Computed values

r2SCAN meta-GGA predicts that TiCoGe2 (space group #55) has a V/N of 13.9 Å³/atom.
revTPSS predicts that RhSi (space group #14) has a V/N of 12.9 Å³/atom. When it is measured, the volume is 13.04 Å³/atom (diffraction).
r2SCAN meta-GGA predicts that LaNi3In2 (space group #191) has a V/N of 18.0 Å³/atom.
DFT (PBEsol) predicts that SrPbMo2O8 (space group #82) has a V/N of 14.6 Å³/atom.
r2SCAN+U gives CuCr4O12 (space group #5) a V/N of 13.7 Å³/atom.
r2SCAN+U predicts that FeHfTaO6 (space group #102) has a V/N of 11.6 Å³/atom.
r2SCAN+U+rVV10 predicts that CoSn2F6·6H2O (space group #2) has a V/N of 10.6 Å³/atom. When CoSn2F6·6H2O (P-1) is measured, the volume is 11.44 Å³/atom (diffraction).
PET-OMAD-S (machine-learned potential) predicts that Hf2Ti2C3O (space group #166) (pressurized to 15 GPa) has a V/N of 10.4 Å³/atom.